DFT results

When Ca$_2$Rh$_2$Sb [#15] is calculated with r²SCAN, the unscreened plasma energy of free electrons is 2.47 eV, the least unscreened plasma energy over polarisations is 1.67 eV, the lowest plasmon is 12.06 eV, the plasmonic quality −ε1/ε2 at 633 nm is 0.06, the sunlight absorbed by an opaque piece is 47 % and the daylight through a 10 nm film is 31 %.
We ran r²SCAN on Zn$_2$Si$_2$AsP$_3$ [#5] and found that its bulk modulus is 89 GPa.
When VRe$_2$Se$_4$ [#1] is calculated with r²SCAN, the volume is 21 Å³ per atom.
When Rb$_2$PtP$_2$ [#63] is calculated with r2SCAN+rVV10, the nearest neighbours (P–P) is 2.18 Å, the nearest neighbours (Pt–P) is 2.40 Å, the nearest neighbours (Rb–Pt) is 3.38 Å and the nearest neighbours (Rb–P) is 3.40 Å.
When W$_3$Al$_4$ [#139] is calculated with r²SCAN, the states at Fermi level with spin-orbit coupling is 0.60 per eV per atom and the cohesive energy with spin-orbit coupling is 5.35 eV/atom.
When NiCuSn$_2$ [#51] is calculated with r²SCAN, the interband ε2 (3 eV) is 14 and the interband ε2 (5 eV) is 7.2.
We ran r2SCAN+U on Co2FeF6 [P42/mnm] and found that its mean spins with what they induce (Co) is 3 μB and its mean spins with what they induce (Fe) is 4 μB.
When LaYS3 [Pnma] (at 600 K) is calculated with r2SCAN+rVV10, the lattice thermal conductivity within one 100 nm grain (a) is 0.75 W/(m K), the lattice thermal conductivity within one 100 nm grain (b) is 0.71 W/(m K) and the lattice thermal conductivity within one 100 nm grain (c) is 0.64 W/(m K).
When Cu3Mo2O8(OH)2 [P-1] (at 300 K) is calculated with r²SCAN, the lattice thermal conductivity (a) is 2.2 W/(m K), the lattice thermal conductivity (b) is 2.2 W/(m K) and the lattice thermal conductivity (c) is 2.8 W/(m K).
When chalcopyrite copper aluminum disulfide [#122] is calculated with PET-OMAD, Reuss's bound at 300 K, on a structure that the potential relaxed and DFT didn't, the bulk modulus is 88 GPa. As measured, it has a bulk modulus of 99 GPa (300 K, X-ray diffraction under pressure).
We ran r²SCAN on Zr3PdZn2 [P4/mmm] and found that its lowest optical phonon at the zone centre (negative if imaginary) is 82.01 cm⁻¹.
When TiTaMnNi [#216] (+1% biaxial strain in the (001) plane, other dimensions held) is calculated with HSE, the lowest optical phonon at the zone centre (negative if imaginary) is 156.1 cm⁻¹.
When ScSb$_3$Se$_3$Te$_3$ [#6] is calculated with r2SCAN+rVV10, the formation energy is -0.6 eV per atom.
When amorphous ITZO (Sn:Zn:In = 35:35:30) is calculated with r2SCAN+rVV10 (remark: a learned potential made the glass), the density is 6.395 g/cm³, the Young's modulus is 110.380 GPa, the mean coordination of the cations is 5.200, the mean bond length is 2.069 Å and the formation energy is -1.713 eV/atom.
When FeSnWO$_6$ [#15] is calculated with r2SCAN+U, the elastic constant (C46) is -1.3 GPa.
We ran r²SCAN on InAlMoO$_6$ [#102] (at 300 K) and found that its median free path (heat carriers) is 25 nm, its median speed (heat carriers) is 3.4 km/s and its median lifetime (heat carriers) is 7.0 ps.